Computed values

| compound | space group | case | method | remark | result | experimental value |
|---|---|---|---|---|---|---|
| Hf2Ge | #140 | biaxially strained by +1.2% in the (001) plane | PBE | doubtful: the k-mesh, or the interpolation on it, may be too coarse | electronic DOS in a window of about ±0.2 eV centered on the Fermi energy 0.322 states/eV per atom | - |
| hexagonal close-packed Mg | - | - | r2SCAN | - | electronic DOS in a window of about ±0.2 eV centered on the Fermi energy 0.372 states/eV per atom; average vF 9.995 10⁵ m/s; isotropically averaged Drude plasma energy 7.339 eV; unscreened plasma energy in the basal plane 7.215 eV; c-axis unscreened plasma energy 7.580 eV; orientation-averaged ρλ product 10.51 10⁻¹⁶ Ω m² | - |
| B19 WIr | #51 | (001) in-plane biaxial strain of +1.5%, no out-of-plane cell relaxation | LDA | - | electronic DOS in a window of about ±0.2 eV centered on the Fermi energy 0.621 states/eV per atom; average vF 5.796 10⁵ m/s | - |
| antiperovskite ZnCNi3 | - | - | AM05 | - | electronic DOS in a window of about ±0.2 eV centered on the Fermi energy 0.816 states/eV per atom | - |
| AuCu2Al | Pmmm | - | revPBE | - | electronic DOS in a window of about ±0.2 eV centered on the Fermi energy 0.308 states/eV per atom; average vF 9.494 10⁵ m/s | - |
| ScSe | Fm-3m | on the lattice of YSe | SCAN | - | electronic DOS in a window of about ±0.2 eV centered on the Fermi energy 0.769 states/eV per atom; average vF 5.539 10⁵ m/s | - |
| CaF2-type PtGa2 | - | - | RPBE | - | electronic DOS in a window of about ±0.2 eV centered on the Fermi energy 0.435 states/eV per atom; average vF 9.430 10⁵ m/s; Voigt–Reuss–Hill shear modulus 21.74 GPa; Young's modulus E in the Hill approximation 60.76 GPa; C11 120.1 GPa; C12 88.48 GPa | - |
| SrMgSi | #187 | - | r2SCAN | - | electronic DOS in a window of about ±0.2 eV centered on the Fermi energy 0.276 states/eV per atom; average vF 2.803 10⁵ m/s; Voigt–Reuss–Hill shear modulus 25.66 GPa; Young's modulus E in the Hill approximation 63.40 GPa; C11 96.33 GPa; C12 34.03 GPa | - |
| HfOs | #221 | - | PBEsol | - | electronic DOS in a window of about ±0.2 eV centered on the Fermi energy 0.180 states/eV per atom; Voigt–Reuss–Hill shear modulus 124.1 GPa; Young's modulus E in the Hill approximation 317.3 GPa; C11 428.6 GPa; C12 143.7 GPa; C44 113.1 GPa | - |
| Sr2N | R-3m | - | r²SCAN+SOC | - | electronic DOS in a window of about ±0.2 eV centered on the Fermi energy 0.287 states/eV per atom; average vF 5.191 10⁵ m/s | - |
| Ni4Si3Ge | Pm | -0.75% biaxial strain in the (001) plane | PBE | - | electronic DOS in a window of about ±0.2 eV centered on the Fermi energy 0.308 states/eV per atom; strain energy per atom 1.139 meV/atom; average in-plane normal stress (+ tensile, − compressive) -1.867 GPa | - |
| YRh5 | P6/mmm | - | WC | - | electronic DOS in a window of about ±0.2 eV centered on the Fermi energy 1.235 states/eV per atom | - |
| HfNbC2 | P4/mmm | - | PBE | - | electronic DOS in a window of about ±0.2 eV centered on the Fermi energy 0.308 states/eV per atom; average vF 6.900 10⁵ m/s | - |
| AuCuGe2 | #164 | - | PBE | - | electronic DOS in a window of about ±0.2 eV centered on the Fermi energy 0.356 states/eV per atom; average vF 9.924 10⁵ m/s | - |
| FeSe2 | #58 | fixed FeTe2 cell | r2SCAN | - | electronic DOS in a window of about ±0.2 eV centered on the Fermi energy 0.815 states/eV per atom; degree of spin polarisation around EF -19.55 %; maximum local spin moment 2.889 μ_B | - |
| HfZr2N3 | #139 | - | LDA | - | electronic DOS in a window of about ±0.2 eV centered on the Fermi energy 0.300 states/eV per atom | - |
| CaRu2Ge2 | #139 | - | TPSS | - | electronic DOS in a window of about ±0.2 eV centered on the Fermi energy 0.474 states/eV per atom | - |
| YN | #225 | fixed ScN cell | PBE | doubtful | electronic DOS in a window of about ±0.2 eV centered on the Fermi energy 0.041 states/eV per atom | - |
| NiCu2Al3 | #123 | - | LDA | - | electronic DOS in a window of about ±0.2 eV centered on the Fermi energy 0.205 states/eV per atom | - |
| AlB2-type ScB2 | - | - | PBEsol | - | electronic DOS in a window of about ±0.2 eV centered on the Fermi energy 0.307 states/eV per atom; average vF 6.066 10⁵ m/s; isotropically averaged Drude plasma energy 5.666 eV; unscreened plasma energy in the basal plane 5.804 eV; c-axis unscreened plasma energy 5.379 eV; orientation-averaged ρλ product 9.668 10⁻¹⁶ Ω m² | - |
| Cu | - | - | PBEsol | - | electronic DOS in a window of about ±0.2 eV centered on the Fermi energy 0.298 states/eV per atom; average vF 10.86 10⁵ m/s; isotropically averaged Drude plasma energy 9.060 eV; orientation-averaged ρλ product 6.538 10⁻¹⁶ Ω m² | plasma energy 8.88 eV (Drude fit to measured dielectric function) |
| FeBr2 | - | 2D slab, bilayer, parallel stacking, Br above subsurface Br | PBE | - | electronic DOS in a window of about ±0.2 eV centered on the Fermi energy 0.865 states/eV per atom; degree of spin polarisation around EF -100 %; maximum local spin moment 3.385 μ_B | - |
| MgB2 | #191 | fixed YB2 cell | PBE | - | electronic DOS in a window of about ±0.2 eV centered on the Fermi energy 0.266 states/eV per atom; average vF 7.728 10⁵ m/s | - |
| C15 LaRh2 | Fd-3m | on the lattice of LaPt2 | PBEsol | doubtful | electronic DOS in a window of about ±0.2 eV centered on the Fermi energy 0.557 states/eV per atom | - |
| cubic ZrN | - | - | PBE | - | electronic DOS in a window of about ±0.2 eV centered on the Fermi energy 0.337 states/eV per atom; average vF 10.15 10⁵ m/s; Voigt–Reuss–Hill shear modulus 149.8 GPa; Young's modulus E in the Hill approximation 374.5 GPa; C11 529.7 GPa; C12 110.5 GPa | shear modulus 157 GPa (cubic rocksalt), Young's modulus 340 GPa (sound velocity), C11 471 GPa (295 K, neutron scattering), C12 88 GPa (295 K, neutron scattering) |
| TiHfCAs | P3m1 | - | revTPSS | - | electronic DOS in a window of about ±0.2 eV centered on the Fermi energy 0.735 states/eV per atom; average vF 2.927 10⁵ m/s | - |
| C40 VSi2 | P6222 | - | PBEsol | - | electronic DOS in a window of about ±0.2 eV centered on the Fermi energy 0.583 states/eV per atom; Voigt–Reuss–Hill shear modulus 157.6 GPa; Young's modulus E in the Hill approximation 369.4 GPa; C11 395.2 GPa; C12 62.16 GPa; C13 79.22 GPa | shear modulus 147.9 GPa (single crystal, Hill average of measured single-crystal elastic constants), Young's modulus 331 GPa, C11 357.8 GPa (experimental value quoted from Chu et al. 1996), C12 50.6 GPa (experimental value quoted from Chu et al. 1996), C13 68.1 GPa (experimental value quoted from Chu et al. 1996) |
| fluorite-type LaH2 | Fm-3m | -1% biaxial strain in the (001) plane | PBEsol | - | electronic DOS in a window of about ±0.2 eV centered on the Fermi energy 0.316 states/eV per atom; average vF 5.094 10⁵ m/s; isotropically averaged Drude plasma energy 3.962 eV; unscreened plasma energy in the basal plane 4.003 eV; c-axis unscreened plasma energy 3.879 eV; orientation-averaged ρλ product 16.64 10⁻¹⁶ Ω m² | LaH2 (Fm-3m): plasma energy 3.88 eV (film, ellipsometry) |
| rock-salt ZrC | #225 | - | LDA | - | electronic DOS in a window of about ±0.2 eV centered on the Fermi energy 0.151 states/eV per atom; average vF 5.613 10⁵ m/s | - |
| WS2 | #164 | - | PBE+D3(BJ) | - | electronic DOS in a window of about ±0.2 eV centered on the Fermi energy 0.361 states/eV per atom; average vF 4.601 10⁵ m/s; ΔE relative to 2H 289.7 meV/atom | - |
| hexagonal close-packed Zn | - | uniaxial [11-20] strain of +3.6% | r2SCAN | - | electronic DOS in a window of about ±0.2 eV centered on the Fermi energy 0.217 states/eV per atom; average vF 13.07 10⁵ m/s; isotropically averaged Drude plasma energy 9.402 eV; orientation-averaged ρλ product 8.645 10⁻¹⁶ Ω m² | unstrained Zn (P63/mmc): plasma energy 10.01 eV |
| rhombohedral Sb | - | uniaxially strained by +1% along [1-100], zero transverse strain | PBE+D3(BJ) | doubtful | electronic DOS in a window of about ±0.2 eV centered on the Fermi energy 0.084 states/eV per atom | - |